DFT (r2SCAN) gives Y2PdS [Cmcm] an elastic constant C11 of 147 GPa, an elastic constant C12 of 42.5 GPa, an elastic constant C13 of 88.7 GPa, an elastic constant C22 of 157 GPa, an elastic constant C23 of 63.6 GPa and an elastic constant C33 of 139 GPa.
DFT (r2SCAN) gives SmMnSi2 (samarium manganese silicide) [No. 63] a worst-axis resistivity scaling figure of merit ρ_0 × λ of 61.0 ×10⁻¹⁶ Ω m².
hybrid DFT (HSE06) gives N substituting for O in HgCd2O3 (mercury cadmium oxide) [No. 166] (6c (0, 0, 0.07)) (remark: further charges may be stable) a (0/+) charge transition level above the VBM of 0.40 eV and a (0/+) charge transition level below the CBM of 0.91 eV.
Measurements on Co (P63/mmc) find a volume of 11.08 Å³/atom (diffraction). PBEsol, at 300 K with vibrations, on the crystal relaxed again in that gives hcp Co [P63/mmc] a cell volume per atom of 10.5 Å^3/atom.
r2SCAN+rVV10 gives LaMnInSe3 (lanthanum manganese indium selenide) [No. 11] a CBM effective mass of 2.20 m_e.
HSE06 + SOC predicts that valence-band holes in Mg3[BPO4(OH)3]2·6H2O [No. 2] (remark: The holes are so heavy that they may hop rather than move in bands, which the calculation assumes) has a thermoelectric power at 600 K and a carrier density of 1e+18 cm⁻³ of 801 uV/K, a thermoelectric power at 600 K and a carrier density of 1e+19 cm⁻³ of 603 uV/K, a thermoelectric power at 600 K and a carrier density of 1e+20 cm⁻³ of 404 uV/K and a thermoelectric power at 600 K and a carrier density of 1e+21 cm⁻³ of 205 uV/K.
DFT (r2SCAN) predicts that intermetallic Ta5W2 [No. 139] has a computed E_g of 0.00 eV.
r2SCAN+rVV10 predicts that C14H17N3O4S [P-1] has a ΔE(VB1–VB2) of 0.28 eV.
HSE06+D3 gives ScSbTe3 [No. 160] a computed minimum direct energy gap of 0.76 eV, a crystallographic density D_x of 6.31 g/cm3 and an energy relative to competing phases of 13 meV atom⁻¹.
r2SCAN + SOC gives conduction-band electrons in BeSnN2 (beryllium tin nitride) [No. 33] a thermoelectric power at 600 K and a carrier density of 1e+18 cm⁻³ of -398 uV/K, a thermoelectric power at 600 K and a carrier density of 1e+19 cm⁻³ of -209 uV/K and a thermoelectric power at 600 K and a carrier density of 1e+20 cm⁻³ of -72 uV/K.
DFT (r2SCAN) predicts that intermetallic Pt4Cu3 [No. 146] has a mean imaginary part of the interband dielectric function from 800 to 2500 nm of 78.
r2SCAN+rVV10 gives P63/mmc V2AlC(0001) on Fd-3m ZnGa2O4(111) a shortest interfacial contact distance of 2.05 angstrom and an interfacial dipole energy of 2.91 eV.
r2SCAN+U gives Rb5Np2F12 (rubidium neptunium fluoride) [No. 2] a Np-6d N(E_F) per eV per Np atom of 0.037, a Np-5f N(E_F) per eV per Np atom of 4.29 and a F-2p N(E_F) per eV per F atom of 0.043.
DFT (r2SCAN) predicts that PdCu4Zn [C2/m] has an ε′(633 nm) of -11 and an ε″(633 nm) of 11.
DFT (r2SCAN) predicts that a neutral Au interstitial in Sr2PtAuN [P4/mmm] (30-atom cell) has an electronic DOS in a window of about ±0.4 eV centered on the Fermi energy of 0.416 states/eV per atom.
MACE-MPA-0 (machine-learned potential) predicts that Ti substituting for Cr in intermetallic CrPd9Ag2 [No. 123] (substituted fraction x = 1/4) (remark: not the ground state) has a substitutional energy of -2.39 eV.
r2SCAN + SOC predicts that conduction-band electrons in Ba4YSbO8 [No. 65] has a max. power factor/τ (T = 300 K) of 3.2 ×10¹⁰ W/(m K² s), a max. power factor/τ (T = 600 K) of 8.8 ×10¹⁰ W/(m K² s) and a max. power factor/τ (T = 900 K) of 16 ×10¹⁰ W/(m K² s).
DFT (r2SCAN) gives Ba2CmO4 [No. 55] a magnitude of the Cm spin magnetic moment with spin-orbit coupling of 5.30 μ_B.
r2SCAN with HSE06 band edges predicts that Li substituting for Zn in ZnAu2F8 (zinc gold fluoride) [No. 14] (remark: further charges may be stable) has a number of unpaired electrons per defect of charge 0 of 1 and a number of unpaired electrons per defect of charge -1 of 0.00.
DFT (r2SCAN) predicts that intermetallic La2Ir3PdGa4 [No. 115] has an ε′(633 nm) of 0.54 and an ε″(633 nm) of 16.
vdW-DF-C09 gives a neutral As-site vacancy (site 2 of 4) in InGaPAs [No. 160] (48 atoms/cell) (remark: doubtful: the moment doesn't fit the electron count, so bands are partly filled on this k-mesh) a M_tot per cell of 0.750 μ_B and a maximum local spin moment of 0.137 μ_B.
DFT (r2SCAN) gives the (101) surface of RhSe2 [Pnma] an E_surf of 0.55 J/m2.
r2SCAN+rVV10 gives CsK2TcBr8 (cesium potassium technetium bromide) [No. 10] an enthalpy of formation of -1.28 eV/atom.
DFT (r2SCAN) gives Ag2Nb4O11 (silver niobium oxide) [No. 9] (calculated at 300 K) a frequency at which the normalised accumulated lattice thermal conductivity reaches 50% of 99 1/cm and a frequency at which the normalised accumulated lattice thermal conductivity reaches 90% of 370 1/cm.
DFT (r2SCAN) predicts that GdWO4Cl [No. 12] has a net spin moment of 0.00 μB/atom.
DFT-LDA predicts that AlTa11N12 (aluminum tantalum nitride) [No. 155] has a net spin moment of 0.00 μB/atom.
DFT (r2SCAN) gives intermetallic HoCuAl [No. 189] an average Ho Bader charge of 1.45 e, an average Cu Bader charge of -1.80 e and an average Al Bader charge of 0.35 e.
DFT (r2SCAN) gives dysprosium orthogallate [No. 62] (calculated at 600 K) a lattice thermal conductivity of 3.6 W/m-K, a lattice thermal conductivity κ_pure of isotopically pure material of 3.6 W/m-K, a lattice thermal conductivity including grain-boundary scattering (100 nm grains) of 2.9 W/m-K, a lattice thermal diffusivity of 1.0 mm²/s, a C_V of 3.54 MJ/(m³ K) and a mode-heat-capacity-weighted average anharmonic linewidth as a percentage of frequency of 5.0.
hybrid DFT (HSE06) predicts that K3Tl4I8 [C2/m] has a computed minimum direct energy gap of 0.30 eV.
DFT (PBEsol) gives magnesium nitride [No. 167] (pressurized to 4 GPa) a cell volume per atom of 11.6 Å^3/atom.
r2SCAN+U predicts that MgMn2(PO4)2F2 [No. 2] has an average Bader volume of Mg of 4.5 Å3, an average Bader volume of Mn of 7.9 Å3, an average Bader volume of P of 2.8 Å3, an average Bader volume of O of 15.2 Å3 and an average Bader volume of F of 13.9 Å3.
r2SCAN+rVV10 shifted to the HSE06 gap predicts that N2TeS2 [No. 12] has a computed optical absorption onset relative to E_g of 0.72 eV, a direct absorption onset at α = 10 μm⁻¹ of 1.83 eV, a coefficient of direct absorption for 589 nm light of 11 per μm and a η_max of an ideal 0.5 μm thick solar cell (direct transitions only) of 13.8 %.